Values from experiment

Measurements on HoTe (Fm-3m, 8 atoms per cell, diffraction) yield a cell volume of 224 Å³.